First-principles data

HSE06 run on cubic VHO (space group F-43m) finished: calculated direct gap Eg^dir = 3.79 eV
PBE run on monoclinic NaCeP₂Se₆ (space group P2₁/c) finished: calculated direct gap Eg^dir = 0.29 eV
HSE06 run on monoclinic PbCd₂F₆ (space group C2/m) finished: calculated direct gap Eg^dir = 5.60 eV, calculated energy gap including spin-orbit interaction = 4.43 eV, calculated Eg^dir (with SOC) = 5.50 eV
r²SCAN run on monoclinic RaPd(SeO₃)₂ (space group C2/c) finished: calculated direct gap Eg^dir = 2.25 eV, calculated energy gap including spin-orbit interaction = 1.95 eV
HSE06 run on ZnBeS2 (space group Pna21) finished: calculated direct gap Eg^dir = 4.74 eV, calculated energy gap including spin-orbit interaction = 4.64 eV
HSE06 run on orthorhombic CsTmZnSe₃ (space group Cmcm) (remark: 4f levels left out) finished: calculated direct gap Eg^dir = 3.16 eV
HSE06 run on wurtzite LiF finished: calculated direct gap Eg^dir = 10.02 eV [experiment: LiF (rock-salt, Fm-3m): band gap 14.0 eV (approximate)]
r²SCAN run on tetragonal Y₂VO₄(AsO₄) (space group I-4m2) finished: calculated direct gap Eg^dir = 3.84 eV
r²SCAN run on orthorhombic BiGa₂RuO₈ (space group Cmmm) finished: calculated direct gap Eg^dir = 0.45 eV, calculated energy gap including spin-orbit interaction = 0.37 eV
HSE06 run on monoclinic SiO₂ (space group C2/m) finished: calculated direct gap Eg^dir = 7.63 eV [experiment: SiO2 (P42/mnm): optical gap 8.75 eV (single crystal, 290 K, optical absorption threshold)]
r²SCAN+rVV10 run on triclinic C₂₀H₂₂CuO₄ (space group P-1) finished: calculated direct gap Eg^dir = 1.89 eV
HSE06 run on tetragonal HgAu₂SiS₄ (space group I-42m) finished: calculated direct gap Eg^dir = 0.69 eV, calculated energy gap including spin-orbit interaction = 0.56 eV